r2SCAN predicts that tetragonal Ga₅MoHf₂ (No. 139) has an E_above_hull of 92 meV atom⁻¹, a cohesive energy of the solid of 4.40 eV per atom, a density of states at the Fermi level of 0.46 per eV per atom, a band-structure Sommerfeld coefficient γ_band of 8.72 mJ/(mol K²), a density of 10.04 g cm⁻³ and a formation enthalpy with spin-orbit coupling of -0.335 eV per atom.

r²SCAN+rVV10 predicts that trigonal MgAg₂Cs₃Br₉ (No. 164) has an E_above_hull of 39 meV atom⁻¹, a cohesive energy of the solid of 2.92 eV per atom, a density of states at the Fermi level of 0.21 per eV per atom, a band-structure Sommerfeld coefficient γ_band of 7.5 mJ/(mol K²) and a density of 4.85 g cm⁻³.

r2SCAN gives triclinic Sr₂BaGe₃O₉ (No. 2) a phonon contribution to the entropy (T = 50 K) of 34 J/(mol K), a phonon contribution to the entropy (T = 100 K) of 106 J/(mol K), a phonon contribution to the entropy (T = 200 K) of 240 J/(mol K), a phonon contribution to the entropy (T = 298 K) of 346 J/(mol K), a phonon contribution to the entropy (T = 600 K) of 570 J/(mol K) and a phonon contribution to the entropy (T = 1000 K) of 752 J/(mol K).

r2SCAN predicts that pseudowollastonite-type SrSiO₃ has a phonon contribution to the entropy (T = 50 K) of 6.5 J/(mol K), a phonon contribution to the entropy (T = 100 K) of 25.5 J/(mol K), a phonon contribution to the entropy (T = 200 K) of 63.5 J/(mol K), a phonon contribution to the entropy (T = 298 K) of 95.0 J/(mol K), a phonon contribution to the entropy (T = 600 K) of 165.0 J/(mol K) and a phonon contribution to the entropy (T = 1000 K) of 223.5 J/(mol K). When it is measured, the standard entropy is 23 cal/(mol K) (298 K).

PBEsol+DMFT predicts that trigonal Ga₂AlCo₂ (No. 164) has a Sommerfeld coefficient γ of 15.595 mJ/(mol K²).

PBEsol predicts that TiPd2In (Fm-3m) has a lowest zone-centre optic mode frequency (negative when imaginary) of 86.76 cm-1, an isotropically averaged linear thermal expansion coefficient (TEC) at room temperature of 13.61 ppm/K, an average Grüneisen parameter at room temperature of 2.632, a heat capacity Cp at room temperature of 101.40 J/(mol K) and a S(298.15 K) of 165.72 J/(mol K).

r2SCAN predicts that rhombohedral TiAl₃Mg₂S₈ (No. 166) has a constant-volume heat capacity (Cv, 50 K) of 41 J/(mol K), a constant-volume heat capacity (Cv, 100 K) of 140 J/(mol K), a constant-volume heat capacity (Cv, 200 K) of 260 J/(mol K), a constant-volume heat capacity (Cv, 298 K) of 304 J/(mol K), a constant-volume heat capacity (Cv, 600 K) of 337 J/(mol K) and a constant-volume heat capacity (Cv, 1000 K) of 344 J/(mol K).

r2SCAN gives cubic AlCuPtNi (No. 216) an E_above_hull of 33 meV atom⁻¹, a cohesive energy of the solid of 5.00 eV per atom, a density of states at the Fermi level of 0.48 per eV per atom, a band-structure Sommerfeld coefficient γ_band of 4.52 mJ/(mol K²), a density of 11.31 g cm⁻³ and a formation enthalpy with spin-orbit coupling of -0.535 eV per atom.

r2SCAN gives GdF3 (Pnma) a phonon contribution to the entropy (T = 50 K) of 6.0 J/(mol K), a phonon contribution to the entropy (T = 100 K) of 24.8 J/(mol K), a phonon contribution to the entropy (T = 200 K) of 65.6 J/(mol K), a phonon contribution to the entropy (T = 298 K) of 98.4 J/(mol K), a phonon contribution to the entropy (T = 600 K) of 162.8 J/(mol K) and a phonon contribution to the entropy (T = 1000 K) of 212.8 J/(mol K). In experiments on it, the standard entropy is 114.8 J/(mol K) (298.15 K, calorimetric value).

r²SCAN, harmonic, at constant volume gives monoclinic Cd₂Ge₂As₃N (No. 5) an isochoric heat capacity at 298 K from r2SCAN harmonic lattice dynamics of 180.0 J/(mol K).

r²SCAN+rVV10 gives orthorhombic V₂NiTe₅ (No. 63) an E_above_hull of 93 meV atom⁻¹, a cohesive energy of the solid of 3.78 eV per atom, a density of states at the Fermi level of 0.68 per eV per atom, a band-structure Sommerfeld coefficient γ_band of 12.80 mJ/(mol K²), a density of 6.54 g cm⁻³ and a formation enthalpy with spin-orbit coupling of -0.367 eV per atom.

r²SCAN, quasi-harmonic to first order, at constant pressure, with the electrons' part, if any predicts that tetragonal Pd₆MnNb (No. 123) has a r2SCAN-calculated heat capacity Cp at room temperature of 196.8 J/(mol K).